Computed values

formula  space group  theory  remark  result  lab value
cubic LiSc2Pt  Fm-3m, cubic  r2SCAN  -  net magnetic moment 0.00 μB/atom  -
ZrWN  P4/nmm  PBEsol  -  lowest optical phonon at the zone centre (negative if imaginary) 29.17 cm⁻¹  -
KCr2SbO6  P63/mcm  r2SCAN  -  density 3.85 g/cm³; cohesive energy 4.81 eV/atom  -
trigonal cuprous chloride  P-3, trigonal  HSE06  -  computed band gap 3.14 eV  CuCl (F-43m): band gap = 3.31 eV
orthorhombic CaMgSn  Pnma, orthorhombic  PBE  -  volume 27.3 Å³/atom  volume = 26.68 Å³/atom (diffraction)
orthorhombic ScY2AlN4  Cmmm, orthorhombic  PBEsol  without LO-TO splitting  highest zone-center phonon frequency 666 cm-1  -
tetragonal cesium hexachlororuthenate  I4/mmm, tetragonal  r²SCAN+rVV10  -  density 3.71 g/cm³; energy above competing phases -98 meV/atom; cohesive energy 3.41 eV/atom  -
TaNbSe6  P21/m  r²SCAN+rVV10  -  density 7.11 g/cm³; energy above competing phases 0 meV/atom; cohesive energy 4.70 eV/atom; states at Fermi level 0.19 per eV per atom  -
tetragonal chromium orthovanadate  I4_1md, tetragonal  r²SCAN+U  -  volume 9.8 Å³/atom  CrVO4 (Cmcm): volume = 11.38 Å³/atom (diffraction)
trigonal KBaYCl6  P-31c, trigonal  PBE  -  density 2.54 g/cm³; energy above competing phases 26 meV/atom; cohesive energy 4.09 eV/atom  -
monoclinic LiCrSnSe4  P2/m, monoclinic  r²SCAN+rVV10  -  density-of-states mass of the electrons 1.30 mₑ; electron mass in the lightest direction 0.34 mₑ; electron mass in the heaviest direction 11.19 mₑ; electrons' distance to the next band at their edge 1.31 eV; density-of-states mass of the holes 1.89 mₑ; hole mass in the lightest direction 0.47 mₑ  -
TiMoN2  P-6m2  r2SCAN  -  lowest optical phonon at the zone centre (negative if imaginary) 163.5 cm⁻¹; resistivity from phonons at 300 K (in the basal plane) 83.29 μΩ cm; resistivity from phonons at 300 K (along c) 130.1 μΩ cm; electron-phonon coupling constant λ 1.165; electrons' mean free path at 300 K 1.540 nm  -